Q: What does r²SCAN give for YMnRh2 (Fm-3m)?
A: The imaginary part of the interband dielectric function at 0.5 eV is 23, the imaginary part of the interband dielectric function at 0.75 eV is 38, the imaginary part of the interband dielectric function at 1 eV is 34, the imaginary part of the interband dielectric function at 1.25 eV is 28, the imaginary part of the interband dielectric function at 1.5 eV is 30 and the imaginary part of the interband dielectric function at 2 eV is 18.

Task: estimate the DFT-LDA result for B3 beryllium selenide (under biaxial strain of +1% in the (001) plane, other dimensions fixed).
Answer: relative permittivity εr (electronic contribution, averaged over directions) 6.091, long-wavelength index of refraction (isotropic average) 2.468 and birefringence (ne − no) -0.009
In the lab, unstrained BeSe (F-43m) shows an electronic permittivity of 6.1.

Q: What does harmonic phonons (r2SCAN, with PBEsol+U's Born charges) give for Li4Ni3Ti3O7(TeO6)(TeO3) (Cm)?
A: The phonon zero-point energy computed with the r2SCAN functional is 70.5 meV/atom, the highest phonon frequency calculated with r2SCAN is 785 cm⁻¹, the lowest phonon frequency at cell-doubling wave vectors from r2SCAN (negative values denote imaginary modes) is 46 cm⁻¹, the upper-to-lower edge frequency ratio of the lowest phonon band gap (r2SCAN, 1 if no gap) is 1 and the volumetric heat capacity at 298 K in the harmonic approximation (r2SCAN) is 2.895 MJ/(m³·K).

Task: estimate the r2SCAN+rVV10 result for orthorhombic ScAlN2(010) [wurtzite (10-10)]/trigonal La2O3(0001).
Answer: work per unit area to separate the interface into two free surfaces 1.63 J m⁻², shortest interfacial contact distance 2.02 Å and interface dipole barrier -0.20 eV

Task: estimate the r²SCAN result for LaPt4Si12 (Im-3).
Answer: electric field gradient (EFG) Vzz at lanthanum nuclei 0.00 ×10²¹ V/m², electric field gradient (EFG) Vzz at silicon nuclei 2.19 ×10²¹ V/m² and EFG asymmetry (Si) 0.98

Task: estimate the r²SCAN result for the (1 0 2) face of YCoN (P4_2/mmc).
Answer: WF 3.48 eV

Task: estimate the r²SCAN result for Y2SnF8 (C2/m).
Answer: E above hull 66 meV/atom, cohesive energy of the solid 5.54 eV atom⁻¹, density 5.10 g/cm3 and ΔHf (incl. SOC) -3.849 eV atom⁻¹

Q: What does r²SCAN give for Mg2In5 (P4/mbm)?
A: The volume-normalised absorption cross-section of a small spherical particle in water over 400–700 nm is 7.0 μm²/μm³ and the volume-normalised absorption cross-section of a small spherical particle in water over 700–1350 nm is 1.1 μm²/μm³.

Task: estimate the r²SCAN result for a neutral P-site vacancy (next to 2 Nb and 4 Ta) in Ta3Nb3AsP5 (Cm) (36-atom host supercell).
Answer: mean outward relaxation of the nearest neighbours around the defect 0.017 Å and largest displacement of a host atom 0.056 Å

Task: estimate the HSE result for Hf2Pb (I4/mmm).
Answer: enthalpy of formation -0.14 eV atom⁻¹

Task: estimate the r²SCAN result for KCON5 (P21/c).
Answer: electric field gradient (EFG) Vzz at oxygen nuclei 25.4 ×10²¹ V/m², EFG asymmetry (O) 0.37, magnitude of CQ(O) 15.7 MHz and highest NQR transition frequency for O 4.60 MHz

Task: estimate the r²SCAN result for Sc3Pd5 (Cmmm).
Answer: volume-normalised absorption cross-section of a small spherical particle in water over 400–700 nm 17 μm²/μm³ and volume-normalised absorption cross-section of a small spherical particle in water over 700–1350 nm 6.7 μm²/μm³